First-principles data

| Crystal | Space group | Case | Functional | Result | observed |
|---|---|---|---|---|---|
| RbAgPo | P6₃/mmc | - | r²SCAN+rVV10 | cell volume per atom 35.6 Å3/atom | - |
| hexagonal BN | - | sheared by +4.5% between the [1-100] and [0001] axes | DD-r²SCANH | computed minimum direct band gap 7.117 eV | BN (hexagonal (h-BN), P63/mmc): smallest direct gap = 6.45 eV (film, doped, 300 K, photocurrent excitation spectroscopy) |